Simulation summary

| Compound | Space group | Case | Method | Remark | Result | experiment |
|---|---|---|---|---|---|---|
| Be3Si2O7 | P21 | temperature: 300 | Boltzmann equation in r2SCAN | - | directionally averaged lattice contribution to the thermal conductivity at 300 K (DFT, r2SCAN) 38.5 W m⁻¹ K⁻¹; minimum principal component of κ_ph(300 K) from the BTE at the r²SCAN level 28.10 W m⁻¹ K⁻¹; max-to-min anisotropy ratio of the phonon thermal conductivity at 300 K from r²SCAN BTE calculations 1.85; average relative linewidth ⟨Γ/ω⟩ at 300 K from the r2SCAN phonon Boltzmann equation 0.40 %; proportion of κ_L due to wave-like phonon tunnelling at 300 K (Boltzmann equation, r2SCAN) 1.00 % | - |
| ZrSnTe4 | I-4 | - | DFT-PBEsol | without LO-TO splitting | maximum zone-center phonon frequency (no LO-TO splitting) 225 cm-1 | - |
| Y4Al4O11 | Pm | electron carriers | HSE06+SOC | - | thermopower S with 1e+18 carriers/cm³ at 600 K -687 μV/K; thermopower S with 1e+19 carriers/cm³ at 600 K -488 μV/K; thermopower S with 1e+20 carriers/cm³ at 600 K -292 μV/K; thermopower S with 1e+21 carriers/cm³ at 600 K -113 μV/K | - |
| Y8IrGe3Te4 | R-3m | - | r2SCAN+rVV10 | - | real part ε_1 of the complex permittivity for 633 nm light 6.7; imaginary part of the dielectric function at 633 nm 10 | - |
| stannite-type Cu2ZnSiTe4 | - | - | DFT-r2SCAN | - | κ_L along the highest-κ direction at 300 K (r2SCAN, BTE) 8.95 W m⁻¹ K⁻¹ | - |
| BaV2PdO8 | P-3 | - | r2SCAN+D3(BJ)-ATM | without LO-TO splitting | maximum zone-center phonon frequency (no LO-TO splitting) 945 cm-1 | - |
| NbPd15Sn4 | P4/mmm | - | DFT-r2SCAN | - | Nb 4d partial density of states at the Fermi level per eV per Nb atom 0.37; Pd 4d partial density of states at the Fermi level per eV per Pd atom 0.10; Sn 5s partial density of states at the Fermi level per eV per Sn atom 0.006; Sn 5p partial density of states at the Fermi level per eV per Sn atom 0.23 | - |
| Hf2Ag | I4/mmm | - | DFT-PBEsol | - | magnetization M 0.00 Bohr magnetons per atom | - |
| chalcopyrite BeSiAs2 | I-42d | - | the study of doping limits (r2SCAN, against HSE06's band edges) | - | n-type doping limit below the CBM 0.17 eV; p-type doping limit above the VBM -0.37 eV; min(n-type doping limit below CBM, p-type doping limit above VBM) -0.37 eV | - |
| MgTi2O5 | Cmc21 | T/K = 300 | DFT-r2SCAN | - | phonon frequency below which 50% of the heat is carried for a grain size of 100 nm 98 cm-1; phonon frequency below which 90% of the heat is carried for a grain size of 100 nm 314 cm-1 | - |
| Ca3Rh6Si5 | Pmmn | - | DFT-r2SCAN | - | ρλ along the worst axis 74.7 ×10⁻¹⁶ Ω m² | - |
| Li2In2SiSe6 | Cc | - | r2SCAN0 | - | calculated electronic band gap 3.48 eV | band gap 2.54 eV (powder) |
| Ti5VRu4 | P4/mmm | - | DFT-r2SCAN | - | shear modulus 104 GPa; tensile modulus 265 GPa; negative ratio of transverse to axial strain 0.27; mass density 7.84 g/cm³; bulk modulus 195 GPa; A_U 0.22 | - |
| L12 NbRh3 | - | -3% isotropic strain within the (111) plane | DFT-HSE06 | - | atomic volume 13.6 Å³/atom | unstrained NbRh3 (Pm-3m): volume 14.34 Å³/atom (diffraction) |
| LaCoF5 | C2/c | - | DFT-HSE06 | - | maximum absolute local magnetic moment on Co (atomic-sphere integration) 2.63 μ_B | - |
| Sc4Si3 | C2/c | - | DFT-r2SCAN | - | mass density 3.28 g/cm³; signed distance to the hull of all other phases (positive above) 34 meV per atom; atomisation energy per atom 5.10 eV atom⁻¹; DOS at E_F 0.80 per eV per atom | - |
| Mg5SeS4 | I4/mmm | temperature: 300 | Boltzmann equation in PET-MAD, on a structure that the potential relaxed and DFT didn't | - | proportion of lattice thermal conductivity due to interband phonon tunnelling at 300 K (Boltzmann transport, machine-learned interatomic potential) 6.11 %; relative weight of the four-phonon channel in the scattering of phonons that carry heat, from MLIP-based Boltzmann transport at 300 K 13.6 %; mean free path above which phonons carry half of the heat at 300 K (Boltzmann transport, machine-learned potential) 28.6 nm; κ_L along a at 300 K (MLIP, BTE) 8.18 W m⁻¹ K⁻¹; bb component of the lattice thermal conductivity tensor at 300 K (BTE with MLIP force constants) 8.18 W m⁻¹ K⁻¹; κ_ph ∥ c (300 K, BTE, ML potential) 6.01 W m⁻¹ K⁻¹ | - |
| LaTiOsO6 | P312 | - | DFT-r2SCAN | - | enthalpy of formation -2.64 eV atom⁻¹ | - |
| PdZr3S6 | R-3 | - | DFT-r2SCAN | - | C_abs/V of a small sphere in water (400–700 nm) 13 μm²/μm³; C_abs/V of a small sphere in water (700–1350 nm) 7.6 μm²/μm³ | - |
| NaLa2PaS6 | R3 | - | r2SCAN+rVV10 shifted to the HSE06 gap | - | direct absorption edge (α = 1 μm⁻¹) 3.39 eV; calculated E_onset − E_g 0.06 eV; direct absorption edge (α = 10 μm⁻¹) 3.66 eV; α_dir(589 nm) 0.00 per μm; ideal solar conversion efficiency of a 0.5 micron thick PV cell without phonon-assisted absorption 1.6 % | - |
| Fm-3m Xe(110) on P63/mmc MgMoN2(10-12) | - | - | r2SCAN+rVV10 | - | work of separation 0.199 J/m^2; smallest cross-interface atomic separation 3.53 Å; interface dipole -0.417 eV | - |
| Co2In2Si3 | P-3m1 | - | DFT-r2SCAN | - | DOS at E_F 0.33 per eV per atom | - |
| cadmium selenide (0001)/zirconium disilicide interface | - | - | DFT-r2SCAN | - | interfacial energy γ -0.73 J/m^2 | - |
| Au8Al2Si | Immm | - | DFT-r2SCAN | - | plasma energy 6.18 eV; Fermi velocity v_F (rms) 9.96 ×10⁵ m/s; bulk resistivity × electron mean free path 13.3 ×10⁻¹⁶ Ω m²; lowest Drude plasma frequency 5.31 eV; maximum Drude plasma frequency 6.84 eV; resistivity × MFP along the best axis 11.1 ×10⁻¹⁶ Ω m² | - |